formula & space group & case & expt. & theory & result \\
\hline
TaCO$_{4}$ & Cmmm & - & - & r2SCAN+D4 & V/N 15.2 Å3/atom \\
RbTlPb$_{2}$F$_{6}$ & Amm2 & - & - & r²SCAN & density ρ 6.57 g/cc; energy above the convex hull of competing phases 30 meV/atom; E$_{coh}$ 3.84 eV per atom \\
FeNiAl$_{2}$ & Pmmm & - & - & r²SCAN & total magnetic moment per atom 0.00 μB/atom \\
SrPb$_{2}$As$_{2}$ & P-3m1 & - & - & r²SCAN & formation enthalpy -0.68 eV per atom \\
Tl$_{2}$ReI$_{6}$ & Fm-3m & - & - & r²SCAN & formation enthalpy -0.37 eV per atom \\
ScRhSi & Pnma & - & - & r2SCAN+rVV10, from the optical spectrum & Drude plasma frequency 2.67 eV \\
MnSn(BO3)2 & R-3 & double counting: following, kelvin: 600 & - & PBEsol+DMFT at 600 K, paramagnetic & DMFT band gap in the paramagnetic phase 4.0 eV; largest screened local moment along one axis from paramagnetic DMFT 4.9 Bohr magnetons; largest instantaneous local magnetic moment along one axis from DMFT 4.89 Bohr magnetons \\
CaPbBr$_{4}$ & Pnc2 & - & - & rev-vdW-DF2 & density ρ 4.54 g/cc \\
LaMgAl2 & Cmcm & - & - & r²SCAN & formation enthalpy -0.38 eV per atom \\
(010) AcPd surface & Cmcm & - & - & r2SCAN+rVV10 & specific surface energy 0.85 J/m^2 \\
KO3Cl phase II & R3m & - & KO3Cl (P21/m): volume = 17.05 Å³/atom (diffraction) & PBE+D3(BJ) & V/N 16.6 Å3/atom \\
ordered TiNCl0.5Br0.5 & Pmm2 & sheet, 2-layer & - & PBE+D3(BJ) & cleaving energy 0.30 J/m^2 \\